Computed values

Task: estimate the r2SCAN, of the electrons alone, at long wavelengths result for KNa$_{2}$GaO$_{3}$ (potassium sodium gallium oxide) in Pnma.
Answer: n 1.680 and birefringence magnitude 0.023

Task: estimate the PBE result for Ni12B6Sb in R-3m.
Answer: formation enthalpy -0.2 eV per atom

Q: What does PBEsol give for NbSiC$_{2}$ in P$\bar{4}$m2?
A: The crystal density is 4.926 g/cm3, the mean NN distance is 1.960 Å, the a is 3.193 Å, the length of lattice vector c is 4.795 Å and the mean bond length between the Nb site and its 4 nearest neighbours is 2.077 Å.

Q: What does r2SCAN+D4 give for 2H-WSe2 in P63/mmc?
A: The formation enthalpy is -0.6 eV per atom.
When it is measured, the formation enthalpy is -185.3 kJ/mol, or -0.6402 eV/atom (298 K).

Q: What does optB86b-vdW give for LiSnI$_{3}$ (lithium tin iodide) in R$\bar{3}$?
A: The theoretical E$_{g}$ is 2.4 eV.

Q: What does r2SCAN+rVV10 give for TlHg$_{3}$O$_{2}$F$_{3}$ in Cm?
A: The crystal density is 10.06 g/cm3.

Q: What does PBEsol give for V in Im-3m (+1% biaxial strain in the (001) plane)?
A: The density of states within about 0.2 eV of the Fermi energy is 1.728 states/eV per atom, the Fermi-surface average of v$_{F}$ is 4.037 10⁵ m/s, the direction-averaged Drude plasma frequency is 8.338 eV, the Drude plasma frequency for light polarized in the basal plane is 8.280 eV, the unscreened plasma frequency along c is 8.454 eV and the ρ × λ (directional average) is 3.400 10⁻¹⁶ Ω m².
Experimentally, unstrained V (Im-3m) has a plasma energy of 5.16 eV (Drude fit by eye to infrared optical constants) and a plasma energy of 5.29 eV (from infrared Drude fit, optical).

Q: What does PBE+D3(BJ) give for 2H-SnS2 in P-3m1 (+1% biaxial strain in the (0001) plane)?
A: The lattice strain Δd/d$_{0}$ of the (0001) planes is -0.975 %.

Task: estimate the r2SCAN+rVV10 result for InNb$_{2}$S$_{4}$ (indium niobium sulfide) in R$\bar{3}$m.
Answer: magnetization M 0.0 μB per atom

Q: What does PBE give for SnC (tin carbide) in P6$_{3}$mc?
A: The theoretical smallest valence-to-conduction band gap at the same k-point is 0.783 eV.

Q: What does r2SCAN+rVV10 give for La4O4Te3I4 in P2?
A: The formation enthalpy is -2.4 eV per atom.

Q: What does rev-vdW-DF2 give for AcSbTe in I4/mmm?
A: The crystal density is 7.85 g/cm3, the ΔE vs. competing phases is 17 meV/atom and the total DOS at the Fermi energy is 0.22 per eV per atom.

Task: estimate the PBEsol result for Cs$_{2}$Ni$_{3}$P$_{2}$I$_{2}$ in Fmm2 ((100) biaxial strain, ε = -0.5%) (remark: doubtful).
Answer: hole effective mass (harmonic mean over directions) 2.870 m_0

Q: What does HSE06 give for RbMoO$_{3}$F in P2$_{1}$?
A: The theoretical E$_{g}$ is 3.5 eV.

Q: What does r²SCAN give for MnCo$_{3}$N (manganese cobalt nitride) in Pm$\bar{3}$m?
A: The largest atom-resolved magnetic moment is 3.88 Bohr magnetons, the saturation magnetic polarisation J$_{s}$ is 1.87 T, the absolute DOS spin polarization at E$_{F}$ is 15 % and the lowest energy among non-FM spin configurations, referenced to FM is 213.9 meV per magnetic atom.

Q: What does PBEsol give for hcp Y (at a pressure of 4 GPa) (remark: doubtful)?
A: The orientation-averaged linear thermal expansion coefficient α$_{L}$(300 K) is 4.283 ppm/°C.
When Y (hcp, P63/mmc) at ambient pressure is measured, the linear thermal expansion coefficient is 10.6 10⁻⁶/K (298 K).

Task: estimate the PBE result for Li$_{2}$Cu$_{2}$HfS$_{4}$ (lithium copper hafnium sulfide) in P$\bar{4}$2m.
Answer: formation enthalpy -1.0 eV per atom

Task: estimate the PBEsol result for Si$_{2}$CGe in R3m.
Answer: volume per atom 15 Å³/atom

Task: estimate the LDA result for a freestanding sheet of 3R-MoSe$_{2}$ in R3m (number of layers: 3).
Answer: cleavage energy E$_{cl}$ 0.3 J/m^2

Q: What does PBE give for a (110) slab of NiFe intermetallic in P4/mmm (d$_{slab}$ = 5.1 Å)?
A: The density of states within about 0.2 eV of the Fermi energy is 1.208 states/eV per atom, the spin polarisation near the Fermi level is -67.76 % and the largest on-site spin moment is 3.031 Bohr magnetons.

Task: estimate the PBE result for V$_{2}$BeB$_{6}$ (vanadium beryllium boride) in P6/mmm.
Answer: magnetization M 0.0 μB per atom

Task: estimate the G0W0 with the Bethe-Salpeter equation (from r2SCAN) result for Sr2LuSbO6 in R-3.
Answer: lowest direct exciton energy (G0W0+BSE) 5.92 eV and theoretical exciton binding energy included in the optical gap 0.52 eV

Task: estimate the PBEsol result for Co4Be3As in Im-3m.
Answer: crystal density 7.58 g/cm3 and total DOS at the Fermi energy 0.24 per eV per atom

Q: What does r²SCAN give for C15b ZrCu$_{5}$?
A: The crystal density is 8.55 g/cm3, the cohesive energy per atom is 4.33 eV per atom and the total DOS at the Fermi energy is 0.63 per eV per atom.